Calculated properties

Q: What does r2SCAN+rVV10 give for cesium mercury tin bromide (Cs$_{2}$Hg$_{2}$SnBr$_{4}$) (space group I4/mmm, no. 139)?
A: The volume-normalized absorption cross section of a small nanosphere in water (400–700 nm) is 13 μm²/μm³ and the volume-normalized absorption cross section of a small nanosphere in water (700–1350 nm) is 13 μm²/μm³.

Task: estimate the r2SCAN+rVV10 shifted to the HSE06 gap result for C$_{12}$H$_{12}$Br$_{2}$CdN$_{2}$ (space group C2/c, no. 15).
Answer: n(589 nm) at 27° from c 1.67, refractive index n$_{b}$ at 589 nm 1.91 and 589 nm refractive index along an indicatrix axis inclined at 40° to a 2.16

Q: What does DFT (r2SCAN) give for intermetallic ZrPd$_{2}$Pt$_{5}$ (space group Fmmm, no. 69)?
A: The volume-normalized absorption cross section of a small nanosphere in water (400–700 nm) is 12 μm²/μm³ and the volume-normalized absorption cross section of a small nanosphere in water (700–1350 nm) is 2.9 μm²/μm³.

Q: What does r2SCAN+D3(BJ)-ATM give for potassium lithium hafnium telluride (K$_{2}$Li$_{2}$HfTe$_{4}$) (space group C222, no. 21)?
A: The lowest zone-center optical phonon frequency (negative if imaginary) is 35.39 cm-1, the mean high-frequency relative permittivity is 4.569 and the polarization-averaged long-wavelength refractive index is 2.137.

Task: estimate the DFT (r2SCAN) result for intermetallic Ca$_{2}$PdAu$_{3}$Ga$_{4}$ (space group P$\bar{4}$m2, no. 115).
Answer: calculated energy gap including spin-orbit interaction 0.00 eV

Task: estimate the r2SCAN+U result for manganese iron fluoride (MnFeF$_{4}$) (space group P2$_{1}$/c, no. 14).
Answer: E(VB) − E(VB−1) in the spin channel of the valence-band maximum 0.77 eV

Experiment gives unstrained SiO2 (P42/mnm) a highest zone-centre phonon of 966.2 cm⁻¹ (Raman).
Q: What does DFT (r2SCAN) give for orthorhombic tridymite (silicon dioxide) (space group C222$_{1}$, no. 20) (+0.5% isotropic strain within the (001) plane) (remark: without LO-TO splitting)?
A: The maximum zone-center phonon frequency (no LO-TO splitting) is 1259 cm-1.

Q: What does DFT (r2SCAN) give for BO$_{9}$WY$_{3}$ (space group P6$_{3}$, no. 173) (temp. 600 K)?
A: The 50% thermal conductivity accumulation frequency at 100 nm grain size is 62 cm-1 and the 90% thermal conductivity accumulation frequency at 100 nm grain size is 325 cm-1.